compound  space group  system  experiment  theory  V/N [A^3/atom]
CaZr4Ir5  P4/mmm  -  -  r²SCAN  18.5
fluorite-type PtSn2  Fm-3m  -  volume = 22.19 Å³/atom (diffraction)  r²SCAN+rVV10  22.4
RaS  P6_3/mmc  -  -  PET-MAD-S 1.6+D3(BJ) (machine-learned potential)  35.3
Ga2ZnTe4  P-42m  -  -  AM05  30.0
ZrRuAg2  P4/mmm  -  -  vdW-DF-cx  16.7
Y6AlSi2  Immm  -  -  r²SCAN  26.1
Sc2Fe3Ge  P63/mmc  -  -  r²SCAN  14.9
InZn7Ca2  P-4m2  -  -  r²SCAN  19.5
shandite Rh3Sn2S2  R-3m  -  -  r²SCAN+rVV10  17.5
hexagonal close-packed Zn  -  -  volume = 15.21 Å³/atom (diffraction)  optB86b-vdW  14.8
GdVxAl1−xO3 (x = 0.875)  Pnma  random-alloy phase  -  r²SCAN+U  11.4
Ga3Rh2Pd  P4/mmm  -  -  LDA  13.5